First-principles data

DFT (r2SCAN) run on LaEuIr2B2N2 (space group P4mm, #99) finished: field gradient Vzz (La) = -8.65 ×10²¹ V/m², field gradient's asymmetry (La) = 0.00, quadrupole coupling size (La) = 43.1 MHz, highest NQR line (La) = 9.24 MHz
rVV10 run on AlSiTe3 (space group P-31m, #162), cell parameters taken from InSiTe3 finished: lowest optical phonon at the zone centre (negative if imaginary) = 54.17 cm⁻¹
DFT (r2SCAN) run on ScCuAs2 (space group P4/nmm, #129) finished: plasma frequency = 5.28 eV, rms Fermi velocity = 9.53 ×10⁵ m/s, resistivity times mean free path = 19.4 ×10⁻¹⁶ Ω m², lowest plasma frequency = 1.62 eV, highest plasma frequency = 6.37 eV, resistivity times mean free path along best axis = 13.6 ×10⁻¹⁶ Ω m²
DFT (r2SCAN) run on SrNi3Sn2 (space group C2/m, #12) finished: states at the Fermi level = 0.61 per eV per atom
DFT (r2SCAN) run on Tb2Cr2C3 (space group C2/m, #12) finished: field gradient Vzz (Cr) = 1.15 ×10²¹ V/m², field gradient's asymmetry (Cr) = 0.44, quadrupole coupling size (Cr) = 4.18 MHz, highest NQR line (Cr) = 2.16 MHz
DFT (r2SCAN) run on okayamalite (Ca2SiB2O7) finished: nearest neighbours (B–O) = 1.38 Å, nearest neighbours (Si–O) = 1.64 Å, nearest neighbours (Ca–O) = 2.33 Å
DFT (r2SCAN) run on Ti2Ni3Rh3 (space group Pmmm) finished: bulk modulus = 223 GPa
DFT (r2SCAN) run on Sc5As4Te (space group Immm, #71) finished: bulk modulus = 86 GPa
DFT (r2SCAN) run on inverse spinel Mg2SnO4 (space group Imma, #74), neutral tin vacancy (VSn), tin-rich environment finished: defect formation energy = 10.94 eV
r2SCAN+rVV10 run on FeIn2S4 (space group I-42m) (remark: without LO-TO splitting) finished: top optical phonon = 342 cm-1; vs experiment: FeIn2S4 (alloy, Fd-3m): highest zone-centre phonon = 370 cm⁻¹ (Raman scattering)
r2SCAN+rVV10 run on a-Al0.79Zr0.21O1.605 (remark: a learned potential made the glass) finished: mean Born charge (Al) = 2.87 e, mean Born charge (O) = -2.02 e, mean Born charge (Zr) = 4.60 e
DFT (r2SCAN) run on Zr3Mn2Al (space group P4/mmm, #123) finished: unscreened plasma energy of free electrons = 2.60 eV, least unscreened plasma energy over polarisations = 2.01 eV, lowest plasmon = 15.59 eV, plasmonic quality −ε1/ε2 at 633 nm = 0.21, sunlight absorbed by an opaque piece = 40 %, daylight through a 10 nm film = 22 %